compound, space group, system, method, theoretical band gap Eg [eV], experimental value
rutile chromium(IV) oxide, "P4_2/mnm, tetragonal", -, BLYP, 0.00, -
NaSc2PaO6, "R3, rhombohedral", -, r²SCAN, 3.72, -
Sb3Te3O, "P6_3/m, hexagonal", -, HSE, 0.00, -
Ag3In3SnS8, R-3m, -, HSE, 0.95, -
Sr2SnIrO6, "P2_1/c, monoclinic", -, r²SCAN, 0.30, -
YAgO2, "Pnma, orthorhombic", -, r²SCAN, 2.09, -
BaSr3Ca2Mo2O12, "R3m, rhombohedral", -, r²SCAN, 2.47, -
CeScSi, "I4/mmm, tetragonal", -, r2SCAN+SOC, 0.00, -
InGa3AlN5, "R3m, rhombohedral", biaxially strained by -0.8% in the (0001) plane, GGA-PBEsol, 0.74, -
monoclinic Cu2SiS3, "Cc, monoclinic", -, HSE, 2.46, band gap = 2.56 eV (powder)
Zn2In2S5, "R3m, rhombohedral", biaxially strained by -2.25% in the (11-20) plane, r2SCAN+D4, 0.61, "unstrained Zn2In2S5 (IIIa, R3m): band gap = 2.62 eV (300 K, direct, E perpendicular to c, reflection)"
CaGeSeO6, "P312, trigonal", -, HSE, 5.08, -
Ti12CO3N2, "Cmm2, orthorhombic", -, HSE03, 0.00, -
CaAg2SiTe4, I-42m, -, HSE, 1.94, -
FeRhIrPd, P4mm, -, HSE, 0.00, -
Cu11Mn13O32, "C2/m, monoclinic", -, HSE, 0.40, -